Simulation summary

* Zn2SiO4-III in Pnma, +1% biaxial strain in the (010) plane: r2SCAN meta-GGA atomic volume 13 Å^3/atom [measured: unstrained Zn2SiO4 (R-3): volume 12.42 Å³/atom (diffraction)]
* C1b MnNiSb: RPBE atomic volume 18 Å^3/atom [measured: volume 17.23 Å³/atom (diffraction)]
* SrRhTeO6 in #163: r2SCAN meta-GGA atomic volume 14 Å^3/atom
* Mg2NiCu intermetallic in #225: HSE12s atomic volume 15 Å^3/atom
* CaMgAu2Ga in I-4m2: PBEsol+D3 atomic volume 20 Å^3/atom
* Mo7WCr intermetallic in #42: r2SCAN meta-GGA atomic volume 15 Å^3/atom
* MnFeOs2 intermetallic in #63: r2SCAN meta-GGA atomic volume 13 Å^3/atom
* Er7FeI12 (erbium iron iodide) in #148: r²SCAN+rVV10 atomic volume 35 Å^3/atom
* Mg3Zn2Sn intermetallic in #123: HISS atomic volume 20 Å^3/atom
* FeAl6Ge2 in P-62m: r2SCAN meta-GGA atomic volume 16 Å^3/atom
* La13Ga2 in P-1: r2SCAN meta-GGA atomic volume 35 Å^3/atom
* cadmium cyanamide (CdCN2) in #12: r2SCAN meta-GGA atomic volume 13 Å^3/atom [measured: CdCN2 (R-3m): volume 13.10 Å³/atom (diffraction)]
* RhSbO4 in #109: r²SCANh atomic volume 11 Å^3/atom
* Hf3Zr3FeSe2 (hafnium zirconium iron selenide) in #189, 1 + 1 superlattice: r²SCAN+rVV10 atomic volume 19 Å^3/atom
* Ba4Mg3Al intermetallic in #123: r2SCAN meta-GGA atomic volume 40 Å^3/atom
* monoclinic AlNbO4 in C2/m: r²SCAN+D3(BJ) atomic volume 12 Å^3/atom